| Compound | Space group | System | Method | Remark | Result | measured |
|---|---|---|---|---|---|---|
| La₂PtAu₂ | C2/m | - | r²SCAN | - | dip position in the reflection spectrum 470 nm; reflectance at the dip 36 % | - |
| r-BN | - | P = 1.5 GPa | r²SCAN+rVV10 | doubtful: two programs disagree under rev-vdW-DF2 | mean phonon thermal conductivity κph at a temperature of 300 K 281.4 W m-1 K-1; 300 K lattice thermal conductivity (LTC) transverse to the c axis 415.0 W m-1 K-1; c-axis component of the lattice thermal conductivity tensor at 300 K 14.17 W m-1 K-1; mean κ_lat of the monoisotopic crystal at T = 300 K 343.8 W m-1 K-1 | BN (P63/mmc) at ambient pressure: thermal conductivity = 420 W/(m K) (in the basal plane, 295 K, time-domain thermoreflectance); BN (cubic, F-43m) at ambient pressure: thermal conductivity = 760 W/(m K) (300 K); BN (hexagonal (α-BN), P63/mmc) at ambient pressure: thermal conductivity = 2.9 W/(m K) (along c) |
| CaMgPtSn | Amm2 | - | r²SCAN | - | atomic volume 22.4 Å3/atom | - |
| Ag₂Co₃ | I4/mmm | - | MVS | - | magnetic moment 1.10 μB per atom | - |
| Al₀.₉₃₇₅Ga₀.₀₆₂₅As₀.₇₅P₀.₂₅/Ga₀.₃₇₅In₀.₆₂₅P heterojunction, (110) orientation, at the in-plane lattice constant of GaAs | - | - | HSE06+SOC | - | conduction band step from Al0.9375Ga0.0625As0.75P0.25 to Ga0.375In0.625P -0.004 eV; valence band step from Ga0.375In0.625P to Al0.9375Ga0.0625As0.75P0.25 -0.214 eV; theoretical Eg(Al₀.₉₃₇₅Ga₀.₀₆₂₅As₀.₇₅P₀.₂₅) 1.979 eV; theoretical Eg(In₀.₆₂₅Ga₀.₃₇₅P) 1.761 eV | - |
| Cu₅GaAl₂ | I4/mmm | - | r²SCAN | - | formation enthalpy -0.16 eV per atom | - |
| TlAgSeCl₆ | P312 | - | r²SCAN+rVV10 | - | average electron effective mass 1.30 m0 | - |
| LaMgNiSi₂ | I4̄m2 | - | r²SCAN | - | magnitude of e²qQ/h at the Mg site 2.21 MHz; frequency of the uppermost Mg NQR line 0.662 MHz; Vzz(Ni) 0.28 ×10²¹ V/m²; ηQ(Ni) 0.00; magnitude of e²qQ/h at the Ni site 1.10 MHz; frequency of the uppermost Ni NQR line 0.548 MHz | - |
| Cs4ZnBi2 | C2221 | - | r²SCAN+rVV10 shifted to the HSE06 gap | - | index of refraction along a at a wavelength of 589 nm 3.03; refractive index n along [010] at λ = 589 nm 2.95; RI at 589 nm (along c) 4.46 | - |
| FrNiBr₃ | P6₃/mmc | - | r²SCAN+U+rVV10 | - | nickel 3d occupation number per atom 8.3; occupied Ni 3d band centre relative to the VBM -3.26 eV; bromine 4p occupation number per atom 5.6; occupied Br 4p band centre relative to the VBM -1.47 eV | - |
| AuNb₈Se₂₀ | C2/m | - | r²SCAN+rVV10 | - | average Bader volume of Au 21.4 Å³; average Bader volume of Nb 13.6 Å³; average Bader volume of Se 26.4 Å³ | - |
| TiNb₂Ru₄Al | R3̄m | neutral Ru monovacancy (next to 3 Al, 4 Nb and 1 Ti), calculated in a cell of 32 atoms | GGA-PBEsol | - | D(E) averaged from about 0.4 eV below to about 0.4 eV above EF 0.399 states/eV per atom | - |
| ordered Mg₀.₂₅Hg₀.₅Zn₀.₂₅Se | R3m | - | GAM | - | softest optical mode frequency at q = 0 (negative if unstable) 21.46 cm⁻¹ | - |
| TaPt2Se5Te | Cm | - | LDA | - | D(E) averaged from about 0.4 eV below to about 0.4 eV above EF 0.334 states/eV per atom | - |
| Ra2CdAs2 | Cmc21 | - | r²SCAN+rVV10 | - | energy above hull (E_hull) 0.0 meV atom⁻¹; E_coh 3.19 eV per atom; density 6.85 g/cm3; SOC-corrected formation energy -1.034 eV per atom | - |
| Sc₅Mo₂C₇ | Cmmm | - | r²SCAN | - | C–C nearest-neighbor distance 1.34 Å; first-neighbor distance r(Mo–C) 2.04 Å; first-neighbor distance r(Sc–C) 2.29 Å | - |
| Pd₆Cu₂Ag | Fmmm | - | r²SCAN | - | plasma frequency ωp 5.76 eV; rms band velocity at the Fermi level 4.95 ×10⁵ m/s; λ × ρ0 8.97 ×10⁻¹⁶ Ω m²; smallest intraband plasma frequency 5.33 eV; maximum Drude plasma frequency 6.14 eV; product of resistivity and electron mean free path along the most favourable axis 7.79 ×10⁻¹⁶ Ω m² | - |
| NaFe₂O₃ | P2₁/m | - | r²SCAN+U | - | Vzz(Na) -0.91 ×10²¹ V/m²; ηQ(Na) 0.11; magnitude of e²qQ/h at the Na site 2.30 MHz; frequency of the uppermost Na NQR line 1.15 MHz | - |
| Sr₃Pt/SiO₂ interface | - | - | r²SCAN with HSE06 band edges | a learned potential made the glass; doubtful | p-type Schottky barrier height 6.34 eV | - |
| spinel Ni₃O₄ | - | - | r²SCAN | - | magnetic moment 0.00 μB per atom | - |
| Tl2CeCu2Se4 | C2/m | - | r²SCAN+rVV10 shifted to the HSE06 gap | - | theoretical blueshift of the absorption onset from the bandgap 0.27 eV; absorption threshold for vertical transitions at α = 10 μm⁻¹ 1.95 eV; direct-transition absorption coefficient α(589 nm) 17 per μm; theoretical maximum power conversion efficiency of a 0.5 μm thick solar cell from direct absorption 23.9 % | - |
| Zr8C5 | R-3m | - | r²SCAN | - | zirconium 4d density of states at the Fermi energy per eV per zirconium atom 0.43; carbon 2p density of states at the Fermi energy per eV per carbon atom 0.055 | - |
| MgRhZn₂ | I4/mmm | - | r²SCAN | - | colour parameter L* 73; a* 8; CIELAB yellow-blue coordinate b* 1; CIELAB chroma C* 8 | - |
| ScAgCuMg | F4̄3m | - | LDA | - | D(E) averaged from about 0.2 eV below to about 0.2 eV above EF 0.695 states/eV per atom; Fermi-surface average of vF 5.011 10⁵ m/s | - |